DFT results

cubic magnesium stannide (Mg2Sn) / DFT-PBEsol / αV/3 (300 K): 16.58 ×10⁻⁶ K⁻¹ / thermodynamic Grüneisen parameter γth at room temperature: 1.435 / heat capacity Cp at room temperature: 72.18 J/(mol K) / entropy at 298.15 K: 103.23 J/(mol K); vs lab value: linear thermal expansion coefficient 16 10⁻⁶/K (300 K), Grüneisen parameter 1.27 (high-temperature value, thermal expansion), heat capacity 72.5 J/(mol K) (300 K), standard entropy 101.5 J/(mol K) (298 K)
rhodium (Rh) / DFT-PBEsol / αV/3 (300 K): 7.653 ×10⁻⁶ K⁻¹ / thermodynamic Grüneisen parameter γth at room temperature: 2.286 / heat capacity Cp at room temperature: 24.70 J/(mol K) / entropy at 298.15 K: 30.84 J/(mol K); vs lab value: linear thermal expansion coefficient 8.3 10⁻⁶/K (mean coefficient), Grüneisen parameter 2.23, heat capacity 25.4 J/(mol K) (fcc, 273 K), standard entropy 31.51 J/(mol K) (fcc, 298.15 K)
HfNb3B8 (P6/mmm) / PET-OMAD-S (machine-learned potential) / αV/3 (300 K): 5.668 ×10⁻⁶ K⁻¹ / thermodynamic Grüneisen parameter γth at room temperature: 1.446 / heat capacity Cp at room temperature: 200.0 J/(mol K) / entropy at 298.15 K: 165.4 J/(mol K)
CsCl-type LiMg / PET-OMAD-S (machine-learned potential) / αV/3 (300 K): 32.19 ×10⁻⁶ K⁻¹ / thermodynamic Grüneisen parameter γth at room temperature: 1.288 / heat capacity Cp at room temperature: 46.74 J/(mol K) / entropy at 298.15 K: 55.30 J/(mol K)
MgScB4 (Pmmm) / DFT-PBEsol / αV/3 (300 K): 6.620 ×10⁻⁶ K⁻¹ / thermodynamic Grüneisen parameter γth at room temperature: 1.260 / heat capacity Cp at room temperature: 96.78 J/(mol K) / entropy at 298.15 K: 66.66 J/(mol K)
ordered Cs0.5Rb0.5Br (P4/mmm) / PET-OMAD-S (machine-learned potential) / αV/3 (300 K): 41.34 ×10⁻⁶ K⁻¹ / thermodynamic Grüneisen parameter γth at room temperature: 1.629 / heat capacity Cp at room temperature: 52.50 J/(mol K) / entropy at 298.15 K: 114.42 J/(mol K)
cubic niobium carbide (NbC), at p = 2.5 GPa / DFT-PBEsol / αV/3 (300 K): 5.350 ×10⁻⁶ K⁻¹ / thermodynamic Grüneisen parameter γth at room temperature: 1.899 / heat capacity Cp at room temperature: 37.28 J/(mol K) / entropy at 298.15 K: 34.64 J/(mol K); vs lab value: NbC (Fm-3m) at ambient pressure: heat capacity 36.8 J/(mol K) (298 K), standard entropy 8.9 cal/(mol K) (298 K); NbC (face-centred cubic, Fm-3m) at ambient pressure: linear thermal expansion coefficient 6.84 10⁻⁶/K
rutile-type zinc fluoride (ZnF2) / DFT-PBEsol / αV/3 (300 K): 7.608 ×10⁻⁶ K⁻¹ / thermodynamic Grüneisen parameter γth at room temperature: 0.809 / heat capacity Cp at room temperature: 65.52 J/(mol K) / entropy at 298.15 K: 75.66 J/(mol K); vs lab value: linear thermal expansion coefficient 9.8 10⁻⁶/K, Grüneisen parameter 0.97, heat capacity 65.7 J/(mol K) (298.15 K, evaluated compilation), standard entropy 73.68 J/(mol K) (298 K)